Computed values

AuCuSn2, (10-10) film, about 7 Å thick, with In for the outermost Sn
functional: PBEsol
N(E) within ~0.2 eV of E_F: 0.423 states/eV per atom

FeSeO4 (Cmcm)
functional: r2SCAN+U
E_f: -1.11 eV per atom

cubic AgMo₃ (Pm3̄m), using the AgAl₃ cell parameters
functional: LDA
N(E) within ~0.2 eV of E_F: 0.645 states/eV per atom
avg. Fermi velocity v_F: 5.995 10⁵ m/s

Ag3CoCl8 (P-3)
functional: r2SCAN+U
magnetic moment per atom: 0.00 μB/atom

tetragonal lithium zinc thiophosphate (I4̄)
functional: optB86b-vdW
magnetic moment per atom: 0.00 μB/atom

orthorhombic Mg₄VO₅ (Immm)
functional: r²SCAN
calculated direct band gap: 2.11 eV

rhombohedral Na₂AcCmPo₄ (R3̄m)
functional: r²SCAN
density ρ: 7.52 g/cm³
formation energy ΔE_cp relative to the most competing phases: 10 meV atom⁻¹
E_coh: 3.59 eV per atom

tetragonal SrLaFeO₄ (I4mm)
functional: r2SCAN linear response
paramagnetic Curie temperature θ_p from linear-response theory: -781 K

fergusonite lutetium tantalate (C2/c)
functional: r²SCAN
E_f: -3.52 eV per atom

monoclinic CuB₂PS₂ (Cc)
functional: r2SCANh
calculated direct band gap: 2.09 eV
density ρ: 3.55 g/cm³
formation energy ΔE_cp relative to the most competing phases: 150 meV atom⁻¹

half-Heusler TiNiSn (F-43m)
functional: r²SCAN
density ρ: 7.27 g/cm³
formation energy ΔE_cp relative to the most competing phases: -144 meV atom⁻¹
E_coh: 4.78 eV per atom
observed: density = 7.14 g/cm³ (AgAsMg type, powder, X-ray density)

Li2NbCoAs2 (P-4m2)
functional: r²SCAN
density ρ: 5.32 g/cm³
formation energy ΔE_cp relative to the most competing phases: 75 meV atom⁻¹
E_coh: 3.93 eV per atom
Fermi-level density of states: 0.20 per eV per atom

2H-zinc selenide
functional: RPBE
effective mass of electrons: 0.11 m0
observed: ZnSe (zincblende, F-43m): electron mass = 0.14 m_e (300 K)

tetragonal Ge₂Si (I4₁/amd), (001) in-plane biaxial strain of +3%, no out-of-plane cell relaxation
functional: HSE06@PBE
calculated energy band gap: 0.70 eV

B3 beryllium telluride, ε_biax = +1.5% in the (001) plane
functional: PBEsol
strain energy per atom: 3.163 meV atom⁻¹
average in-plane stress (tensile positive): 1.525 GPa

rutile SnO2 (P42/mnm), +0.75% biaxial strain in the (001) plane
functional: HSE06
calculated energy band gap: 2.55 eV
observed: unstrained SnO2 (rutile, P42/mnm): band gap = 3.8 eV (powder, UV-vis-NIR diffuse reflectance)

rhombohedral AlGeS₃ (R3̄)
functional: r2SCAN+rVV10, averaged at 300 K
⟨m_h*⟩: 1.07 m0

orthorhombic CaBiO₂Br (Cmcm), temperature: 300
functional: Boltzmann equation in r2SCAN
r²SCAN-calculated mean κ_ph at room temperature: 2.93 W m⁻¹ K⁻¹
smallest principal value of the lattice thermal conductivity tensor at room temperature from the Boltzmann transport equation with r²SCAN: 0.91 W m⁻¹ K⁻¹
ratio of κ_L in the most conductive direction to that in the least conductive at room temperature (Boltzmann transport, r²SCAN): 5.03
average relative linewidth ⟨Γ/ω⟩ at room temperature from the r2SCAN phonon Boltzmann equation: 2.6 %
relative coherence contribution to the lattice thermal conductivity at room temperature (BTE, r2SCAN): 6 %

cubic Ti₃SiRu₄ (Im3̄m)
functional: PET-OMAD-S (machine-learned potential)
E_f: -0.82 eV per atom

rhombohedral lithium nitride (R3̄m)
functional: r²SCAN
magnetic moment per atom: 0.00 μB/atom

trigonal Zn₃SeTe₂(112̄0) slab (P3m1), 8.4-Å-thick slab
functional: PBEsol
conduction band minimum below the vacuum level: 3.60 eV

CsBiO2 (C2/c)
functional: PBE
density ρ: 5.91 g/cm³
E_coh: 3.70 eV per atom

BaTeO3 (R3m)
functional: r²SCAN
electronic dielectric constant: 4.76
min. optical phonon freq. (Γ point): 22 cm-1
ω_max(Γ) with LO–TO splitting: 695 cm-1
mean wavenumber of the polar vibrational modes: 22 cm-1

monoclinic Si₃GeSn₂ (Cm)
functional: GFN1-xTB (tight binding)
θ_D from elastic constants: 284.2 K

orthorhombic Cs₅Pb₃F₁₁ (Ima2)
functional: r²SCAN
electronic dielectric constant: 2.57
min. optical phonon freq. (Γ point): 16 cm-1
ω_max(Γ) with LO–TO splitting: 408 cm-1
mean wavenumber of the polar vibrational modes: 79 cm-1

orthorhombic Y₂CoGe₆ (Amm2)
functional: r²SCAN
density ρ: 6.48 g/cm³
E_coh: 4.50 eV per atom
Fermi-level density of states: 0.43 per eV per atom

orthorhombic Cs₃AgAuI₅ (Pnma)
functional: r2SCAN+rVV10
volume: 43.6 Å³/atom

monoclinic Cu₂Al₂SeS₃ (Pm)
functional: HSE06+D3
E_f: -0.90 eV per atom

orthorhombic GdSI (Pmmn)
functional: r2SCAN+D4
E_f: -2.05 eV per atom

tetragonal silicon diselenide (I4̄2d)
functional: r²SCAN
density ρ: 3.89 g/cm³
formation energy ΔE_cp relative to the most competing phases: 17 meV atom⁻¹
E_coh: 3.75 eV per atom
observed: SiSe2 (phase not stated): density = 3.665 g/cm³, cohesive energy = 3.61 eV per atom (heats of formation)

tetragonal Na₂HgSnS₄ (I4̄2m)
functional: r²SCAN
E_f: -0.78 eV per atom

trigonal Bi₂Br₃Cl₃ (P3̄1m)
functional: r2SCAN+rVV10
volume: 33.1 Å³/atom